Calculated properties

Compound, Symmetry, Method, Remark, Result, experiment
PdGe₂Te₄, R-3m, r2SCAN+rVV10, -, energy above the convex hull 10 meV per atom; cohesion energy 3.40 eV/atom; D(E_F) 0.43 per eV per atom; band-structure Sommerfeld coefficient γ_band 7.14 mJ/(mol K²); ρ_calc 6.81 g/cm³; formation enthalpy with spin-orbit coupling -0.174 eV/atom, -
CuPN2, I-42d, "r2SCAN, harmonic, at constant volume", -, lattice specific heat at 298 K in the harmonic approximation (r2SCAN) 63.6 J/(mol K), -
AgSe2, Pnnm, DFT (r2SCAN), -, 50 K vibrational entropy 24.6 J/(mol K); 100 K vibrational entropy 58.5 J/(mol K); 200 K vibrational entropy 103.2 J/(mol K); 298 K vibrational entropy 131.7 J/(mol K); 600 K vibrational entropy 183.0 J/(mol K); 1000 K vibrational entropy 221.1 J/(mol K), -
Y₂Rh₃Si, P6₃/mmc, PBEsol+DMFT, -, γ 11.190 mJ/(mol K²), -
ScRh5, Cmmm, PBEsol+DMFT, -, γ 18.732 mJ/(mol K²), -
NiSeS, P2₁3, DFT (r2SCAN), -, isochoric molar heat capacity at 50 K 14.1 J/(mol K); isochoric molar heat capacity at 100 K 40.5 J/(mol K); isochoric molar heat capacity at 200 K 62.1 J/(mol K); isochoric molar heat capacity at 298 K 68.4 J/(mol K); isochoric molar heat capacity at 600 K 73.2 J/(mol K); isochoric molar heat capacity at 1000 K 74.1 J/(mol K), -
Na₃Mn₂PuSe₆, C2/m, DFT (r2SCAN), -, energy above the convex hull 13 meV per atom; cohesion energy 3.61 eV/atom; D(E_F) 0.28 per eV per atom; band-structure Sommerfeld coefficient γ_band 7.9 mJ/(mol K²); ρ_calc 5.33 g/cm³; formation enthalpy with spin-orbit coupling -1.266 eV/atom, -
FeNi6Sb, P-6m2, DFT (r2SCAN), -, energy above the convex hull 79 meV per atom; cohesion energy 4.44 eV/atom; D(E_F) 0.82 per eV per atom; band-structure Sommerfeld coefficient γ_band 15.52 mJ/(mol K²); ρ_calc 9.37 g/cm³; formation enthalpy with spin-orbit coupling -0.049 eV/atom, -
ZrSi₆, Cmcm, "PET-MAD, harmonic, on a structure that the potential relaxed and DFT didn't", -, edge ratio ν_high/ν_low of the lowest-lying vibrational band gap predicted by an ML potential (1 for a gapless spectrum) 1; zero-point energy from a machine-learned potential 55.2 meV per atom; vibrational entropy at 298 K from a machine-learning potential 153.3 J/(mol K), -
a-Ge₃₆S₆₄, -, r2SCAN+rVV10, a learned potential made the glass, vibrational entropy at room temperature 3.69 k_B per atom; ZPE 41.8 meV per atom, -
hcp metallic rhodium (Rh), P6₃/mmc, DFT (LDA), -, lowest zone-centre optic mode frequency (negative when imaginary) 161.5 cm^-1; directionally averaged linear coefficient of thermal expansion (CTE) at room temperature 7.280 ppm/°C; in-plane (⊥ c) coefficient of linear thermal expansion at room temperature 7.044 ppm/°C; α_c at room temperature 7.751 ppm/°C; macroscopic Grüneisen parameter at room temperature 2.264; C_p at room temperature 24.84 J/(mol K), "Rh (Fm-3m): linear thermal expansion coefficient 8.4 10⁻⁶/K (293 K, selected literature value), linear thermal expansion coefficient 8.3 10⁻⁶/K (mean coefficient), Grüneisen parameter 2.29 (298 K); Rh (fcc, Fm-3m): linear thermal expansion coefficient 8.5 10⁻⁶/K (293 to 373 K); Rh (phase not stated): heat capacity 25 J/(mol K) (283 to 370 K, mean over the temperature range)"
Cu3Zn3Ga, Cmmm, DFT (r2SCAN), -, energy above the convex hull 57 meV per atom; cohesion energy 2.77 eV/atom; D(E_F) 0.24 per eV per atom; band-structure Sommerfeld coefficient γ_band 4.06 mJ/(mol K²); ρ_calc 8.00 g/cm³, -
HfNi₄As₂, P4₂/mnm, DFT (r2SCAN), -, energy above the convex hull 12 meV per atom; cohesion energy 4.89 eV/atom; D(E_F) 0.84 per eV per atom; band-structure Sommerfeld coefficient γ_band 13.93 mJ/(mol K²); ρ_calc 10.26 g/cm³; formation enthalpy with spin-orbit coupling -0.504 eV/atom, -
Hf2TiNbO, P4/mmm, DFT (r2SCAN), -, energy above the convex hull 93 meV per atom; cohesion energy 6.45 eV/atom; D(E_F) 0.73 per eV per atom; band-structure Sommerfeld coefficient γ_band 8.65 mJ/(mol K²); ρ_calc 10.37 g/cm³; formation enthalpy with spin-orbit coupling -1.114 eV/atom, -
Hf₄CoNiP₂, Pm, DFT (r2SCAN), -, energy above the convex hull 8 meV per atom; cohesion energy 6.18 eV/atom; D(E_F) 0.52 per eV per atom; band-structure Sommerfeld coefficient γ_band 9.84 mJ/(mol K²); ρ_calc 11.53 g/cm³; formation enthalpy with spin-orbit coupling -0.987 eV/atom, -
Mg₅InBi₄, C2/m, r2SCAN+rVV10, -, energy above the convex hull 69 meV per atom; cohesion energy 2.39 eV/atom; D(E_F) 0.15 per eV per atom; band-structure Sommerfeld coefficient γ_band 3.5 mJ/(mol K²); ρ_calc 6.07 g/cm³; formation enthalpy with spin-orbit coupling -0.176 eV/atom, -